formula, space group, case, method, remark, result, expt.
K₂O₂, Cmce, -, HSEsol, -, lattice parameter a 6.623 angstrom; lattice parameter b 6.883 angstrom; lattice parameter c 6.395 angstrom, "a = 6.736, b = 7.001, c = 6.479 Å (diffraction, on the paper's own axes)"
ZrSnSe₂Te₂, Cm, (100) in-plane biaxial strain of -2.4%, r2SCAN+D3(BJ), -, lattice parameter a 14.94 angstrom; lattice parameter b 3.762 angstrom; lattice parameter c 6.840 angstrom; calculated density 6.028 g/cm³; average nearest-neighbor distance 2.731 angstrom; shortest Zr–neighbor distance in the first coordination shell 2.619 angstrom, -
AuS₂Cl, C222₁, uniaxial strain ∥ [100]: +0.5%, HSE06+D3, -, lattice parameter a 8.254 angstrom; lattice parameter b 10.90 angstrom; lattice parameter c 4.483 angstrom; calculated density 4.882 g/cm³; average nearest-neighbor distance 2.157 angstrom; shortest Au–neighbor distance in the first coordination shell 2.337 angstrom, -
Mg₇Si₄O₁₆H₂, C2, -, r2SCAN+D3, -, lattice parameter a 10.145 angstrom; lattice parameter b 11.552 angstrom; lattice parameter c 5.648 angstrom; interaxial angle β 126.41 deg, -
PdInF₃, Pm3̄m, -, DFT-r2SCAN, -, lattice parameter a 4.272 angstrom; calculated density 5.926 g/cm³; average nearest-neighbor distance 2.313 angstrom; average distance d_avg from In to the 12 nearest atoms 3.021 angstrom, -
Al₅Cu₃Ir₂, C2/m, -, DFT-r2SCAN, -, lattice parameter a 11.90 angstrom; lattice parameter b 4.106 angstrom; lattice parameter c 7.019 angstrom, -
AlB2-type MgB₂, -, -, DFT-r2SCAN, -, lattice parameter a 3.066 angstrom; lattice parameter c 3.519 angstrom; calculated density 2.662 g/cm³; average nearest-neighbor distance 2.012 angstrom; minimum atomic pair distance r_min 1.770 angstrom, "a = 3.083, c = 3.524 Å (295 K, powder XRD), density 2.57 g/cm³ (hexagonal, 298 K)"
PBr₅, Pbcm, -, DFT-PBEsol, -, lattice parameter a 5.870 angstrom; lattice parameter b 17.63 angstrom; lattice parameter c 8.402 angstrom, "a = 5.62, b = 16.91, c = 8.29 Å (diffraction, on the paper's own axes)"
Sn₂InCuO₆, R3, uniaxial strain ∥ [112̄0]: +1%, DFT-r2SCAN, -, lattice parameter a 5.402 angstrom; lattice parameter c 14.69 angstrom; calculated density 6.821 g/cm³; average nearest-neighbor distance 2.049 angstrom; shortest In–neighbor distance in the first coordination shell 2.137 angstrom; d_max from In to its first coordination shell 2.293 angstrom, -
La3LuSc2O9, P3m1, -3% biaxial strain in the (0001) plane, DFT-HSE06, -, lattice parameter a 3.603 angstrom; lattice parameter c 18.21 angstrom; calculated density 6.698 g/cm³; average nearest-neighbor distance 2.240 angstrom; shortest Sc–neighbor distance in the first coordination shell 2.057 angstrom; d_max from Sc to its first coordination shell 2.464 angstrom, -
Zr2ZnSi, C2, "Hf substituting for Zr (next to 3 Si and 4 Zn), 1 in 14", DFT-r2SCAN, -, lattice parameter a 3.837 angstrom; lattice parameter b 10.13 angstrom; lattice parameter c 3.774 angstrom; mean dopant–neighbour distance over the 7 closest atoms 2.831 angstrom; per-atom volume change ΔV/V_0 -0.309 %, -
Al₄CuNi₂, Cm, -, DFT-PBEsol, "doubtful: the k-mesh, or the interpolation on it, may be too coarse", lattice parameter a 4.757 angstrom; lattice parameter b 2.743 angstrom, -
CaMgGe, P4/nmm, -, DFT-HSE06, -, lattice parameter a 4.414 angstrom; lattice parameter c 7.331 angstrom; calculated density 3.185 g/cm³; average nearest-neighbor distance 2.891 angstrom; minimum atomic pair distance r_min 2.790 angstrom, -
In₃CuK₂Se₆, C2/c, -, vdW-DF2, -, lattice parameter a 11.958 angstrom; lattice parameter b 11.966 angstrom; lattice parameter c 21.889 angstrom; interaxial angle β 97.79 deg, -
MoCr₂S₂Se₄, P3m1, -, rVV10, -, lattice parameter a 3.236 angstrom; lattice parameter c 19.57 angstrom; calculated density 5.426 g/cm³; average nearest-neighbor distance 2.448 angstrom; average distance d_avg from Mo to the 6 nearest atoms 2.441 angstrom, -
beta-MnS, F-43m, -, vdW-DF2, -, lattice parameter a 5.612 angstrom, "a = 5.611 Å (sphalerite, 298 K, X-ray diffraction)"
Ca₂H₃Cl, P3̄m1, -, DFT-r2SCAN, -, lattice parameter a 3.840 angstrom; lattice parameter c 6.563 angstrom; calculated density 2.350 g/cm³; average nearest-neighbor distance 2.393 angstrom; average distance d_avg from Cl to the 14 nearest atoms 3.106 angstrom, -
FeK₂Ge₃Se₈, P2₁, -, RPBE, it relaxed far from the starting structure, lattice parameter a 7.726 angstrom; lattice parameter b 13.906 angstrom; lattice parameter c 18.322 angstrom; interaxial angle β 97.31 deg, -
Al₃InAs₂Sb₂, Cm, "indium-site gallium, 1 of 4 replaced", DFT-r2SCAN, -, lattice parameter a 15.66 angstrom; lattice parameter b 4.245 angstrom; lattice parameter c 7.329 angstrom; mean dopant–neighbour distance over the 4 closest atoms 2.569 angstrom; per-atom volume change ΔV/V_0 -1.269 %, -
Pd₂Ca₂Sr, P4/mbm, -, DFT-r2SCAN, -, lattice parameter a 7.980 angstrom; lattice parameter c 4.200 angstrom, -
stibnite-type Bi₂S₃, -, -, vdW-DF-cx, -, lattice parameter a 11.155 angstrom; lattice parameter b 3.978 angstrom; lattice parameter c 10.970 angstrom, "a = 11.354, b = 3.991, c = 11.188 Å (diffraction, on the paper's own axes)"
AlSiP, P3m1, -, DFT-r2SCAN, -, lattice parameter a 3.863 angstrom; lattice parameter c 9.533 angstrom, -
BiSc₄S₂, P2₁/m, -, DFT-r2SCAN, -, lattice parameter a 3.845 angstrom; lattice parameter b 12.44 angstrom; lattice parameter c 6.395 angstrom, -
1T-HfS₂, -, uniaxial strain ∥ [0001]: -2%, HSE06+D3, -, lattice parameter a 3.618 angstrom; lattice parameter c 5.902 angstrom; calculated density 6.021 g/cm³; average nearest-neighbor distance 2.531 angstrom; shortest S–neighbor distance in the first coordination shell 2.531 angstrom; d_max from S to its first coordination shell 2.531 angstrom, "unstrained HfS2 (P-3m1): density 6.03 g/cm³; unstrained HfS2 (octahedral coordination, P-3m1): a = 3.635, c = 5.837 Å"